## TiSnS₄ (I4̄, tetragonal)
PET-MAD-S 1.6+D3(BJ) (machine-learned potential) results
remark: without LO-TO splitting
highest-frequency Γ mode without LO–TO splitting: 416 cm⁻¹

## IrWO₄ (I4₁md, tetragonal)
MACE-MPA-0 (machine-learned potential) results
remark: without LO-TO splitting
highest-frequency Γ mode without LO–TO splitting: 567 cm⁻¹

## LiSi₂B (P4₂/nmc, tetragonal)
r2SCAN meta-GGA results
remark: without LO-TO splitting
highest-frequency Γ mode without LO–TO splitting: 699 cm⁻¹

## AlCoRhNi (Pmmm, orthorhombic)
r2SCAN meta-GGA results
remark: doubtful; without LO-TO splitting
highest-frequency Γ mode without LO–TO splitting: 344 cm⁻¹

## LiMn₃(HSeO₃)₆(SeO₃)₂ (R3̄, rhombohedral)
r²SCAN+U results
remark: without LO-TO splitting
highest-frequency Γ mode without LO–TO splitting: 3051 cm⁻¹

## VMnAl₂ (F4̄3m, cubic)
r2SCAN meta-GGA results
remark: without LO-TO splitting
highest-frequency Γ mode without LO–TO splitting: 431 cm⁻¹

## HfTi₂Al₄ (I4/mmm, tetragonal)
DFT (PBEsol) results
remark: without LO-TO splitting
highest-frequency Γ mode without LO–TO splitting: 415 cm⁻¹

## Ba₄SrHf₅O₁₅ (R3̄m, rhombohedral)
r2SCAN meta-GGA results
remark: has imaginary modes; without LO-TO splitting
highest-frequency Γ mode without LO–TO splitting: 825 cm⁻¹

## FeAs2O (Pmc21)
r²SCAN+rVV10 results
remark: without LO-TO splitting
highest-frequency Γ mode without LO–TO splitting: 523 cm⁻¹

## BaCa₂PtO₅ (Immm, orthorhombic)
r2SCAN meta-GGA results
remark: has imaginary modes; without LO-TO splitting
highest-frequency Γ mode without LO–TO splitting: 691 cm⁻¹

## Ca₄NiO₆ (R3̄c, rhombohedral)
DFT (PBEsol) results
remark: without LO-TO splitting
highest-frequency Γ mode without LO–TO splitting: 563 cm⁻¹

## Zr₃PdPt₂Zn₃In₃ (Imm2, orthorhombic), at 5 GPa
PET-OMAD-S (machine-learned potential) results
remark: without LO-TO splitting
highest-frequency Γ mode without LO–TO splitting: 219 cm⁻¹

## cubic CaF₂
MS2 results
remark: without LO-TO splitting
highest-frequency Γ mode without LO–TO splitting: 322 cm⁻¹
lab value: highest zone-centre phonon = 323 cm⁻¹ (fluorite, single crystal, 300 K, Raman spectroscopy)

## Ru₃In₂B₂ (Cmmm, orthorhombic)
PET-MAD-S 1.6 (machine-learned potential) results
remark: without LO-TO splitting
highest-frequency Γ mode without LO–TO splitting: 798 cm⁻¹

## chalcostibite-type CuSbSe₂
r²SCAN+rVV10 results
remark: without LO-TO splitting
highest-frequency Γ mode without LO–TO splitting: 225 cm⁻¹
lab value: CuSbSe2 (Pnma): highest zone-centre phonon = 223.1 cm⁻¹ (film, far-infrared FTIR)

## brownmillerite La₂Co₂O₅
r²SCAN+U results
remark: without LO-TO splitting
highest-frequency Γ mode without LO–TO splitting: 629 cm⁻¹